DFT results

crystal & space group & system & functional & remark & result & lab value \\
\hline
CdFeCl4 & #82 & - & r2SCAN+U+rVV10 & - & electron mass (in the ab plane) 1.7 m_e; electron mass (along c) 1.0 m_e & - \\
a-Co-P-B-Fe (25 at.% P, 12 at.% B and 5 at.% Fe, balance Co) & - & - & r2SCAN & a learned potential made the glass & density 7.34 g/cm³ & - \\
KNi2S2 & #139 & - & PBEsol & - & computed band gap 0.00 eV & band gap = 0 eV (a metal, no gap) \\
Pb4SnSe2Te3(010) surface & #44 & 12.6 Å thick layer & LDA & - & surface ionization energy 4.72 eV & - \\
Ba2ReH7 & #42 & - & r2SCAN shifted to the HSE06 gap & - & refractive index at 589 nm (along a) 2.16; refractive index at 589 nm (along b) 2.26; refractive index at 589 nm (along c) 2.16 & - \\
Ba3CaZn2N2Sb2 & #6 & - & r2SCANh & - & computed band gap 1.10 eV & - \\
C9H11AlO2S & P-1 & - & r2SCAN+rVV10 & - & electron density of states mass 4.0 m_e; effective density of conduction states at 300 K 2e+20 per cm³; distance to the next conduction band 0.13 eV; hole mass 8.9 m_e; hole density of states mass 6.6 m_e; effective density of valence states at 300 K 4.2e+20 per cm³ & - \\
CrRh12Ir3 & #123 & - & r2SCAN & - & mean Bader charge (Cr) 1.01 e; mean Bader charge (Rh) -0.04 e; mean Bader charge (Ir) -0.18 e & - \\
Ba2HfSe4 & #139 & - & SCAN+rVV10 & - & computed band gap 0.79 eV & - \\
titanium aluminide (101)/zirconia (101) (tetragonal zirconia structure) & - & - & r2SCAN+rVV10 & this method failed a lab check: a work of adhesion's change between two substrates & work of separation 1.68 J/m²; work of adhesion (at most twice the metal's surface energy) 1.68 J/m²; contact angle 100 degrees & - \\
corundum (aluminum oxide) & - & N substituting for O paired with Cl substituting for O (NO–ClO) & PBE0 & Cl_O–N_O(+4) may not be converged; the host may rearrange around Cl_O–N_O(+4) & binding energy (positive if they attract) (Cl_O(+1) + N_O(+3) → Cl_O–N_O(+4)) -0.47 eV & - \\
Ti4TaNi5Sn5 & #160 & - & r2SCAN & metallic, and in good metals electrons carry most of the heat & bulk over shear modulus 1.84; longitudinal sound speed 5.51 km/s; transverse sound speed 3.09 km/s; mean sound speed 3.44 km/s; Debye temperature 397 K; minimum lattice thermal conductivity 0.97 W/(m K) & - \\
Rb2NaMnO4 & P21/m & - & r2SCAN+U & - & mean electron effective mass 8.80 m_e & - \\
Ca2Cu6As5 & #139 & - & r2SCAN & - & field gradient Vzz (Ca) -0.03 ×10²¹ V/m² & - \\
Nb9PdAs7(11-20) surface & #174 & Nb termination above 3 As, Nb, 2 Nb and Nb2As3 & r2SCAN & - & work function 4.20 eV & - \\
CuSnPTe & #160 & - & HSE06 & - & computed band gap 0.00 eV & - \\
Y4C7 & #14 & - & r2SCAN & - & states at the Fermi level per eV per atom of its element (Y 4d) 0.005; states at the Fermi level per eV per atom of its element (C 2p) 0.005 & - \\
YGaSn & #109 & - & r2SCAN & - & electrons per atom (filled shells, Sn 5s) 1.2; band centre from the Fermi level (filled shells, Sn 5s) -8.54 eV; electrons per atom (filled shells, Sn 5p) 2.8; band centre from the Fermi level (filled shells, Sn 5p) -3.53 eV & - \\
KGaBr6 & #1 & -2% strain applied along the [001] axis & r2SCAN & doubtful: the k-points may have missed a band edge, or a crossing of bands & mean electron effective mass 2.30 m_e & - \\
Ti6O & P-31c & - & r2SCAN & - & superconducting gap 0.14 meV; gap spread 120 %; London penetration depth 110 nm; coherence length 230 nm; Sommerfeld coefficient with phonon enhancement 14 mJ/(K² mol of formula units); states of both spins at Fermi level 0.56 per eV per atom & - \\
Zr2Rh2Ag(100) surface & #127 & 7.5 Å thick layer & WC & - & work function 3.70 eV & - \\
germanium nitride (10-10) [P31c]/lanthanum oxide (110) [Ia-3] stack & - & - & r2SCAN+rVV10 with HSE06 band edges & - & valence offset (film less substrate) 0.963 eV; conduction offset (film less substrate) -0.124 eV & - \\
TlReBr6 & C2/c & - & r2SCAN+rVV10 & - & volume 30.1 Å³/atom & - \\
cubic copper(I) nitride & - & - & r2SCAN & - & strongest Raman line efficiency 0 ×10⁻⁹ per cm per sr; total Raman efficiency 0 ×10⁻⁹ per cm per sr; mean electronic permittivity 12.54 & - \\